Computed values

AuNi₄Hf (space group F4̄3m, no. 216) was studied in r2SCAN, where its volume equals 12.8 Å³/atom. Within r2SCAN, GaMg₃Ca₂ (space group R3̄m, no. 166) is found to have a colour CIELAB (L*) of 88, a colour CIELAB (a*) of -2, a colour CIELAB (b*) of 13 and a colour CIELAB (C*) of 13. Al₇Ir₄Ca₃ (space group C2/m, no. 12) was studied in r2SCAN, where its permittivity at 633 nm (ε1) equals -6.5 and its permittivity at 633 nm (ε2) equals 18. TaTe₄ (space group P4/mcc, no. 124) was studied in PBEsol, where its lowest optical phonon at the zone centre (negative if imaginary) equals 46.67 cm⁻¹. EuKS₂ (space group R3̄m, no. 166) was studied in r2SCAN+rVV10, where its volume equals 26.9 Å³/atom. Experimentally, it has a volume of 26.45 Å³/atom (302 K, diffraction). P42/mnm IrO2(100) on Pnnm InS(010) was studied in r2SCAN+rVV10, where its shortest distance across equals 2.08 Å and its interface dipole equals -0.233 eV. Within r2SCAN, CsV2SbO8 (space group P-3) is found to have an energy above hull of 6 meV/atom, a cohesive energy of 5.21 eV/atom, a density of 3.85 g/cm³ and a formation energy with spin-orbit coupling of -2.261 eV/atom. Ba2SrC6F5 (space group P-6m2) was studied in r2SCAN, where its least plasma energy over polarisations equals 0.09 eV, its ratio of the second-greatest to the greatest of the three principal plasma energies equals 1, its share of sunlight that a flat surface absorbs equals 54 %, its transmittance of daylight through a film 10 nm thick equals 98 %, its plasmonic quality −ε1/ε2 at 633 nm equals 0.00 and its reflectance at 633 nm equals 57 %. Within r2SCAN, LuCd3 (space group Cmcm) is found to have a bulk modulus of 66 GPa. CdB2O4 (space group I-4) was studied in HSE06, where its calculated least direct gap equals 6.19 eV, its density equals 5.08 g/cm³ and its energy above competing phases equals 64 meV/atom. C14H18CdO12S2 (space group P-1) was studied in r2SCAN+rVV10 shifted to the HSE06 gap, where its onset of direct absorption at 1 per μm equals 3.84 eV, its calculated onset above band gap equals 0.16 eV, its onset of direct absorption at 10 per μm equals 4.72 eV, its direct absorption at 589 nm equals 0.00 per μm and its efficiency of an ideal solar cell 0.5 μm thick by direct absorption equals 0.2 %. ThLiNaF₆ (space group P4₂nm, no. 102) was studied in r2SCAN, where its hole mass (in the ab plane) equals 14 m_e and its hole mass (along c) equals 8.7 m_e. Within BEEF-vdW, AlK₂F₆ (space group P3̄m1, no. 164) is found to have an energy of formation of -2.99 eV/atom. Within r2SCAN+SOC, the (11-20) surface of HfTa2Nb2 (space group R-3m) (11.7 Å film) (remark: doubtful: it includes the strain energy of another functional's geometry) is found to have a surface energy of 2.25 J/m2. LiScO2 (space group R-3m) was studied in r2SCAN, where its energy of formation equals -3.20 eV/atom. MgRb₂Cl₄ (space group I4/mmm, no. 139) was studied in r2SCAN+SOC, where its r2SCAN gap with the coupling equals 5.76 eV. GaScZn₃BaO₇ (space group P6₃mc, no. 186) was studied in GW (G0W0 from r2SCAN), where its calculated band gap equals 4.73 eV. Within r2SCAN, PtVNb₁₄ (space group P4/mmm, no. 123) is found to have an energy of formation of -0.12 eV/atom. Within r2SCAN, Cu₂SiS₃ (space group Cmc2₁, no. 36) is found to have a volume of 17.4 Å³/atom. Pb₂V₂O₁₁Se₂ (space group P1̄, no. 2) was studied in LDA, where its energy of formation equals -1.83 eV/atom. Within r2SCAN, the (0001) face of NiTaP₈ (space group P3̄1c, no. 163) (terminated by Ni over P) is found to have a work function of 4.40 eV. In₂Cd₃Cl₈ (space group C2/m, no. 12) was studied in r2SCAN+rVV10, where its volume equals 29.1 Å³/atom. In₂MgSe₂S₂ (space group R3̄m, no. 166) was studied in r2SCAN+rVV10, where its band centre from the valence band top (filled shells, S 3p) equals -1.67 eV. Sn₄Te₄SeS (space group P2/m, no. 10) was studied in rVV10, where its volume equals 30.6 Å³/atom.